DFT results

Task: estimate the r²SCAN+rVV10 result for tungsten dioxydiiodide [Imm2, No. 44].
Answer: average volume per atom 24.5 Å³ per atom

As measured, LaS (Fm-3m) has a volume of 25.08 Å³/atom (diffraction).
Task: estimate the DFT-PBEsol result for rock-salt lanthanum monosulfide [Fm-3m, No. 225].
Answer: average volume per atom 24.4 Å³ per atom

Q: What does DFT-HSE06 give for TlCa$_{2}$SbTe$_{4}$ [P2$_{1}$/m, No. 11]?
A: The theoretical electronic band gap is 0.94 eV.

Task: estimate the DFT-PBEsol result for Nb2FeRuSb2 [P-4m2].
Answer: theoretical electronic band gap 0.27 eV